Dy3CuSnSe7 (space group P6_3, No. 173) / r²SCAN / average Bader charge of Dy: 1.91 e / average Bader charge of Cu: 0.27 e / average Bader charge of Sn: 1.29 e / average Bader charge of Se: -1.04 e
NiAl(110) on NiSi(001) / r2SCAN+rVV10 / separation work: 3.01 J/m2 / smallest cross-interface atomic separation: 2.27 Å / work function of NiAl minus that of NiSi: 0.254 eV
Ni2HfGa (space group Fm-3m) / PBE+D3 / cell volume per atom: 14 Å3/atom [observed: volume 13.81 Å³/atom (diffraction)]
Hf3Nb2Ga3 (space group P6_3/mcm, No. 193), (0001) slab, terminated by Hf3Ga3 over 2 Nb and, on the other side, terminated by 2 Nb over Hf3Ga3 / r²SCAN / mean specific surface energy: 2.25 J/m2 / mean tensile surface stress τ (in-plane average): 0.9 N/m